First-principles data

tetragonal In2GeTe4 [No. 121] was studied in r2SCAN+rVV10, where its states at the Fermi level equals 0.031 per eV per atom.

Within r2SCAN, Mg6NiAu5 [Cmmm] is found to have a colour CIELAB (L*) of 92, a colour CIELAB (a*) of -1, a colour CIELAB (b*) of -1 and a colour CIELAB (C*) of 1.

Within r2SCAN, tetragonal YAu5As [No. 123] (keeping the YPt5As lattice) is found to have a mean distance to the nearest neighbour of 2.656 Å and a mean distance from the Au site to its first shell of neighbours of 2.752 Å.

triclinic C14H17N5O [No. 2] was studied in r2SCAN+rVV10, where its formation energy equals 0.0 eV/atom.

Within r2SCAN, C54 TiSi2 (ε_biax = -3.6% in the (001) plane) is found to have a lowest optical phonon at the zone centre (negative if imaginary) of 203.8 cm⁻¹.

Within r2SCAN, rhombohedral MgMnSe2 [No. 166] is found to have a mean spins with what they induce (Mn) of 5 μB.

Within PBEsol+D3, rhombohedral Sb2S2Te [No. 166] is found to have a lowest optical phonon at the zone centre (negative if imaginary) of 69.47 cm⁻¹.

In the lab, CoSO4 (Cmcm) shows a formation enthalpy of -888 kJ/mol (powder, 298.15 K, calorimetry). Within r2SCAN+U, orthorhombic CoSO4 [No. 63] is found to have a formation energy of -1.6 eV/atom.

monoclinic Ba6Sb2PSe [No. 14] was studied in r2SCAN+rVV10, where its magnetisation equals 0.027 T and its spin polarisation at Fermi level equals 95 %.

tetragonal HfTi2Pt4Sb4 [No. 121] was studied in r2SCAN shifted to the HSE06 gap, where its refractive index at long wavelengths equals 3.89, its electronic permittivity equals 15.1, its refractive index at 589 nm equals 5.39, its birefringence at long wavelengths equals 0.065, its birefringence at 589 nm equals 0.160 and its onset of direct absorption at 1 per μm equals 1.99 eV.

Within r2SCAN+rVV10, monoclinic C5H7ClNO4PZn [No. 14] is found to have an elastic constant (C46) of -1.4 GPa.

Within SevenNet-l3i5 (machine-learned potential), tetragonal BaRh2Sb2 [No. 139] (remark: doubtful: it relaxed to a cell whose proportions differ from the given one's by over 8%; without LO-TO splitting) is found to have a highest zone-center phonon of 193 cm-1.

Within r2SCAN with HSE06 band edges, O-site N (N_O) in trigonal La2O2Se [No. 164] (in the growth limit that most favours this defect) is found to have a formation energy with Fermi level in mid gap of 0.29 eV.

trigonal CuZrSe2 [No. 164] was studied in PBEsol, where its formation energy equals -0.9 eV/atom.

Within r2SCAN+rVV10, the monoclinic MgSnAsP(010) surface [No. 9] (SnAsP-terminated, with Mg beneath) is found to have a surface energy of 0.8 J/m2.

Within r2SCAN, orthorhombic La2MnCoSi6 [No. 38] is found to have a density of states within about 0.4 eV of the Fermi level of 0.441 states/eV per atom, a highest zone-centre vibration of the computed cell of 388.8 cm⁻¹ and an energy of mixing from LaMnSi3 and LaCoSi3 in the I4mm structure of -5.216 meV/atom.